Simulation summary

- As<sub>3</sub>In<sub>4</sub>Sb (space group P-43m): r2SCAN+rVV10 interband imaginary permittivity ε″ at 3 eV 9.5, interband imaginary permittivity ε″ at 5 eV 9.2
- Ca2Ir4InSn3 (space group P-4m2): r²SCAN real part of the dielectric function at 633 nm -4.2, Im(ε) at 633 nm 17
- orthorhombic O<sub>5</sub>V<sub>2</sub> (space group Pmmn): HSE06 (remark: relaxed again to a c axis 14% longer than its try's) B (HSE06) 42 GPa, G<sub>HSE06</sub> 24 GPa, E (HSE06) 61 GPa [observed: bulk modulus 50 GPa]
- Pt<sub>2</sub>Si<sub>2</sub>Y<sub>3</sub> (space group Cmcm): r²SCAN mean imaginary dielectric constant ε₂ due to interband transitions at wavelengths of 800 to 2500 nm 24
- Sc2TiNiIr2Al3 (space group Amm2): r²SCAN number of electrons in occupied 3d states per Sc atom 1.9, barycentre of the filled part of the Sc 3d band referenced to the Fermi energy -2.29 eV, number of electrons in occupied 3d states per Ti atom 2.8, barycentre of the filled part of the Ti 3d band referenced to the Fermi energy -2.30 eV, number of electrons in occupied 3d states per Ni atom 8.9, barycentre of the filled part of the Ni 3d band referenced to the Fermi energy -2.24 eV
- CsCl-type PtTi, P = 16 GPa: r²SCAN volume 14.8 A^3/atom [observed: PtTi (Pm-3m) at ambient pressure: volume 16.26 Å³/atom (diffraction)]
- CrF<sub>6</sub>GeIn (space group P3), +1.5% [11-20] uniaxial strain, lateral dimensions fixed: r2SCAN+rVV10 largest on-site spin moment 2.515 Bohr magnetons
- CdP<sub>2</sub>Si chalcopyrite: r2SCANh θ<sub>D</sub> 398 K [observed: Debye temperature 282 K (chalcopyrite)]
- AlFeO<sub>6</sub>Te (space group P-31c): r2SCAN+U tellurium electric field gradient (V<sub>zz</sub>) 3.20 ×10²¹ V/m², tellurium electric field gradient (EFG) asymmetry parameter 0.00, oxygen electric field gradient (V<sub>zz</sub>) 10.7 ×10²¹ V/m², oxygen electric field gradient (EFG) asymmetry parameter 0.91, magnitude of C<sub>Q</sub>(O) 6.63 MHz, position of the highest-frequency peak in the oxygen NQR spectrum 1.78 MHz
- β-Ga<sub>2</sub>O<sub>3</sub> (space group C2/m), In substituting for Ga paired with Zn substituting for Ga (In<sub>Ga</sub>–Zn<sub>Ga</sub>): PBE0 association energy (energy cost of separating the pair) for (In<sub>Ga</sub>-Zn<sub>Ga</sub>)<sup>•</sup> from In<sub>Ga</sub><sup>×</sup> + Zn<sub>Ga</sub><sup>•</sup> -0.06 eV, association energy (energy cost of separating the pair) for (In<sub>Ga</sub>-Zn<sub>Ga</sub>)<sup>×</sup> from In<sub>Ga</sub><sup>×</sup> + Zn<sub>Ga</sub><sup>×</sup> -0.03 eV, association energy (energy cost of separating the pair) for (In<sub>Ga</sub>-Zn<sub>Ga</sub>)′ from In<sub>Ga</sub><sup>×</sup> + Zn<sub>Ga</sub>′ 0.01 eV
- CuO<sub>8</sub>W<sub>2</sub>Y (space group P-1), H interstitial (H<sub>i</sub>): HSE06 charge-state transition level (1+/0) referenced to the VBM 1.32 eV, charge-state transition level (1+/0) under the CBM 1.04 eV, charge-state transition level (0/1-) referenced to the VBM 1.89 eV, charge-state transition level (0/1-) under the CBM 0.47 eV
- GaS (space group R-3m): mTASK calculated E<sub>g</sub> 3.10 eV [observed: GaS (3-layer polytype, R-3m): band gap 2.55 eV (film, room-temperature photoluminescence)]